MgCoNi (space group Cmcm) by r²SCAN => formation energy from the elements -0.07 eV/atom
Ag5AlF8 (space group I-4) by r²SCAN => formation energy from the elements -1.80 eV/atom
Cu2O(SO4) (space group C2/m) by GGA-PBE => formation energy from the elements -0.90 eV/atom [experimental value: formation enthalpy -917 kJ/mol, or -1.188 eV/atom (powder, 298.15 K, HCl solution calorimetry)]
tin sesquiselenide (space group P-3m1) by optB88-vdW => formation energy from the elements -0.36 eV/atom
Rb6Bi2SC4O16 (space group Fd-3) by r²SCAN => formation energy from the elements -1.58 eV/atom
CsPbLaF<sub>6</sub> (space group P3) by r²SCAN => formation energy from the elements -3.49 eV/atom
spinel mercury thiochromite by r²SCAN => formation energy from the elements -0.85 eV/atom
CrThS3 (space group Pnma) by r²SCAN => formation energy from the elements -1.75 eV/atom
CuPd3F9 (space group Cc) by r²SCAN => formation energy from the elements -1.40 eV/atom
Mg<sub>2</sub>Al<sub>2</sub>Se<sub>4</sub>S (space group P-3m1) by rev-vdW-DF2 => formation energy from the elements -1.10 eV/atom
Ag2CdGeTe2Se2 (space group Fmm2) by r²SCAN+rVV10 => formation energy from the elements -0.24 eV/atom
BeSc<sub>28</sub>Zr<sub>4</sub>N<sub>32</sub> (space group P-43m), non-spin-polarized by r²SCAN => formation energy from the elements -2.07 eV/atom
RhNiSi<sub>3</sub>Ge (space group Pm) by HSE (remark: doubtful: it includes the strain energy of another functional's geometry) => formation energy from the elements -0.43 eV/atom
copper chromium disulfide (space group P3m1) by r²SCAN => formation energy from the elements -0.74 eV/atom
Sc<sub>2</sub>Mg (space group C2/m) by r²SCAN => formation energy from the elements 0.00 eV/atom
Mn<sub>3</sub>B<sub>4</sub> (space group Immm) by r²SCAN => formation energy from the elements -0.39 eV/atom [experimental value: formation enthalpy -236.4 kJ/mol (orthorhombic, 298 K)]
Pt<sub>2</sub>Co (space group I4/mmm) by GGA-PBEsol => formation energy from the elements -0.09 eV/atom
Ra<sub>2</sub>CuSi<sub>2</sub>O<sub>7</sub> (space group P-42<sub>1</sub>m) by r²SCAN+U => formation energy from the elements -2.83 eV/atom
Tb<sub>2</sub>Fe<sub>2</sub>Si<sub>2</sub>C (space group C2/m) by r²SCAN => formation energy from the elements -0.63 eV/atom
Cs3LiPa2Se6 (space group C2/m) by r²SCAN+rVV10 => formation energy from the elements -1.62 eV/atom
ZnPt8B2 (space group #12) by r²SCAN => formation energy from the elements -0.20 eV/atom
Mn<sub>3</sub>Co<sub>4</sub>Si (space group I4/mmm) by r²SCAN => formation energy from the elements -0.30 eV/atom
Ti<sub>2</sub>CuNi<sub>3</sub>Al<sub>2</sub> (space group P-4m2) by r²SCAN+rVV10 => formation energy from the elements -0.57 eV/atom
KLi<sub>2</sub>Sb (space group R-3m) by mBEEF => formation energy from the elements -0.66 eV/atom
Ge<sub>4</sub>MoO<sub>11</sub> (space group P-1) by r²SCAN => formation energy from the elements -1.84 eV/atom
InAs<sub>2</sub>Al<sub>2</sub>P<sub>5</sub> (space group C222<sub>1</sub>) by r²SCAN => formation energy from the elements -0.17 eV/atom
BiMg<sub>2</sub>SbO<sub>6</sub> (space group R3) by r²SCAN => formation energy from the elements -2.06 eV/atom
HgMg<sub>4</sub>Se<sub>2</sub>Te<sub>3</sub> (space group R3m) by GGA-PBEsol => formation energy from the elements -0.80 eV/atom
Li<sub>4</sub>MnSi<sub>2</sub>O<sub>7</sub> (space group Cc) by HSE => formation energy from the elements -2.54 eV/atom
CdCu (space group P-6m2) by PET-OMAD-S (machine-learned potential) => formation energy from the elements 0.10 eV/atom
Ti2AgZn (space group P4/mmm) by r²SCAN => formation energy from the elements -0.10 eV/atom
Ir<sub>4</sub>HgAl<sub>3</sub> (space group P4/mmm) by DFT-LDA (remark: doubtful: it includes the strain energy of another functional's geometry) => formation energy from the elements -0.56 eV/atom